Simulation summary

Crystal, Space group, Method, Volume [Å³/atom], measured
ordered Cd0.5Zn0.5S, No. 123, PET-OMAD-S (machine-learned potential), 18, -
NaAlI4, No. 82, HSE06, 50, NaAlI4 (Pnma): volume 41.29 Å³/atom (diffraction)
ordered Mg0.5Zn0.5S, No. 8, r2SCAN, 21, -
AlNb2W3, No. 123, r2SCAN, 16, -
wolframite-type InVO4, P2/c, PBEsol, 11, InVO4 (Cmcm): volume 13.53 Å³/atom (diffraction)
BaPo, Fm-3m, r2SCAN, 47, -
Li2Zn2S3, No. 166, HSE06+D3, 15, -
Cr2PSe6, No. 162, r2SCAN+rVV10, 21, -
NaF5, No. 141, optB88-vdW, 13, -
WTi3C4, No. 187, r2SCAN, 11, -
Pb2Zn2Se3Te, No. 6, LDA, 27, -
MgHfZrZn, No. 99, r2SCAN, 20, -
LaNiIrSnP, No. 129, r2SCAN, 18, -
Pd5Au6, No. 65, r2SCAN, 17, -
Y5O4F7, No. 5, r2SCAN, 13, -
Ag2ZnSnTe4, I-4, HSE06, 32, -